When ScHg2AgSe4 (I-42m, no. 121) (lattice parameters set to AgHg2AlSe4 values) is calculated with evGW@r2SCAN, the calculated smallest direct gap is 1.759 eV.
We ran LDA on CdTiSeO6 (P312) and found that its calculated smallest direct gap is 1.756 eV.
We ran HSE06 on IrNaCs2O6 (Fm-3m, no. 225) and found that its calculated smallest direct gap is 1.465 eV.
When Li3PSSe3 (Cm, no. 8) is calculated with PBEsol, the calculated smallest direct gap is 2.077 eV.
When CaMg2PAs (P3m1) is calculated with GLLB-SC, the calculated smallest direct gap is 3.549 eV.
When Ba2Ag5LaSe5S (Cm) is calculated with r2SCAN50, the calculated smallest direct gap is 4.633 eV.
We ran rev-vdW-DF2 on ordered Hf0.75Zr0.25S2 (R-3m, no. 166) (ε_[1-100] = +1.2%, uniaxial) and found that its calculated smallest direct gap is 0.822 eV.
When C4H4N8O2 (P21/c, no. 14) (P = 6 GPa) is calculated with HSE06+D3(BJ), the calculated smallest direct gap is 3.360 eV.
When MgZnSn2Sb4 (I-4) (at 4.5 GPa) is calculated with HSE06, the calculated smallest direct gap is 1.050 eV.
We ran PBEsol on ordered Ge0.5Si0.5O2 (P-421m, no. 113) and found that its calculated smallest direct gap is 2.964 eV.
When Ga2Ag2SeSTe2 (C2, no. 5) (biaxial ε_∥ = +1%, (001) plane) is calculated with PBE0+SOC, the calculated smallest direct gap is 1.853 eV, the energy relative to the unstrained cell is 1.217 meV/atom and the mean in-plane stress, positive in tension is 0.727 GPa.
We ran LDA (VWN) on Tl2ICl (Amm2) (-1% biaxial strain in the (001) plane) and found that its calculated smallest direct gap is 1.590 eV.
We ran TPSSh on K2AlInSb2 (Cm) and found that its calculated smallest direct gap is 1.127 eV.
When AlIn3Sb3As (Cm, no. 8) (ε_[100] = -0.5%, uniaxial) is calculated with HSE06, the calculated smallest direct gap is 0.502 eV.
When C19H14F6N2 (P-1, no. 2) (P = 1 GPa) is calculated with DD-RSH-CAM, the calculated smallest direct gap is 4.428 eV.
When ordered Si0.5Sn0.5 (I-4, no. 82) (biaxial ε_∥ = -1.6%, (001) plane) is calculated with PBEsol, the calculated smallest direct gap is 0.805 eV.
We ran HSE06 on CuLaO3 (Ama2, no. 40) and found that its calculated smallest direct gap is 2.595 eV.
When SnPb5Te6 (C2/m, no. 12) (biaxial ε_∥ = +0.75%, (100) plane) is calculated with N12, the calculated smallest direct gap is 0.498 eV.
When Sr2Ca2Sb2S (I4/mmm) (+4.5% shear strain between [001] and [110]) is calculated with PBEsol, the calculated smallest direct gap is 1.007 eV.
When InAlGa2As3Sb (Cm, no. 8) is calculated with r2SCAN, the calculated smallest direct gap is 0.649 eV.
When ZrAl2MgO6 (P-3m1, no. 164) is calculated with B1WC, the calculated smallest direct gap is 3.203 eV.
When ordered GaTe0.5Se0.5 (Ima2, no. 46) (+3% (001) biaxial strain, out-of-plane dimension fixed) is calculated with PBEsol (remark: doubtful: the gap is so narrow that the bands may be crossed or inverted), the calculated smallest direct gap is 0.128 eV. In experiments on GaTe0.5Se0.5 (alloy, monoclinic, C2/m), the band gap is 1.8 eV (nanostructure, photoluminescence).
We ran HSEsol on the (11-20) surface plane of InScS2 (P63/mmc, no. 194) (9.2-Å-thick slab) and found that its calculated smallest direct gap is 1.852 eV.
We ran HSE06 on ordered AlP0.25As0.75 (R3m, no. 160) (biaxial ε_∥ = +2%, (0001) plane) and found that its calculated smallest direct gap is 2.492 eV.